formula; symmetry; case; experimental value; functional; average volume per atom [Å³ per atom]
BeScAlS₄; Pnma; -; -; r2SCANh; 18.1
Th3P4; I-43d; -; volume = 22.85 Å³/atom (diffraction); HSE06; 22.9
Ac₃AgGeO₇; P6₃; -; -; r2SCAN; 15.9
rocksalt hafnium nitride; -; P = 10 GPa; HfN (Fm-3m) at ambient pressure: volume = 11.53 Å³/atom (diffraction); PBE; 11.1